DFT results

When monoclinic K2MgZrSe2S2 (space group P2/m) is calculated with DFT-LDA (remark: doubtful: it includes the strain energy of another functional's geometry), the mixing energy relative to K2MgZrS4 and K2MgZrSe4 in the P2/m structure is 3.848 meV per atom. Experiment gives Sr2TiO4 (I4/mmm) a formation enthalpy of -2288 kJ/mol (298 K, Kubaschewski's thermochemical tables). When Ruddlesden-Popper Sr2TiO4 is calculated with r2SCAN meta-GGA, the heat of formation is -3.36 eV atom⁻¹. We ran DFT (PBEsol) on orthorhombic Al2SSe2 (space group Imm2) and found that its V/N is 23.7 A^3/atom. We ran r2SCAN meta-GGA on tetragonal Ti5Ru4Al (space group P4/mmm) and found that its V/N is 14.7 A^3/atom. We ran r2SCAN+U+rVV10 on hexagonal CsVI3 (space group P63/mmc) (for T = 300 K) and found that its phononic part of the thermal conductivity is 0.57 W/mK, its lattice thermal conductivity κ_l in the absence of isotopic disorder is 0.57 W/mK, its lattice thermal conductivity including grain-boundary scattering (100 nm grains) is 0.52 W/mK, its phonon thermal diffusivity is 0.54 mm²/s, its constant-volume volumetric heat capacity ρc_v is 1.05 MJ/(m³ K) and its anharmonic phonon linewidth as a percentage of phonon frequency (weighted by heat capacity) is 4.5. We ran r2SCAN with HSE06 band edges on antisite magnesium on the copper sublattice in stannite-type Cu2MgSnS4 (growth conditions most conducive to defect formation) (remark: further charges may be stable) and found that its defect formation enthalpy with the Fermi energy at midgap is 0.46 eV. When conduction electrons in tetragonal ordered Ga0.75Al0.25P (space group I-42m) is calculated with r2SCAN + spin-orbit coupling, the max. power factor/τ (Seebeck magnitude ≥ 100 μV/K, T = 600 K) is 42 ×10¹⁰ W/(m K² s). When monoclinic Tl3AmS3 (space group P21/m) is calculated with r2SCAN+rVV10, the heat of formation is -1.00 eV atom⁻¹. We ran PET-MAD-S 1.6 (machine-learned potential) on cubic Ta3InB (space group Pm-3m) and found that its lowest zone-centre optic mode frequency (negative when imaginary) is 113.5 cm-1. When Li2CeCoO4 (space group I-42m) is calculated with r2SCAN+U, the in-plane (ab) hole effective mass is 5.4 m₀. When HfRuIrIn (space group F-43m) is calculated with r2SCAN meta-GGA, the dip position in the reflection spectrum is 470 nm and the reflectance at the dip minimum is 40 %. When orthorhombic YPS (space group Pnma) (for T = 300 K) is calculated with r2SCAN meta-GGA, the median velocity of phonons carrying heat along the best-conducting direction is 2.2 km s⁻¹ and the median lifetime of heat-carrying phonons along the direction of highest thermal conductivity is 7.2 ps.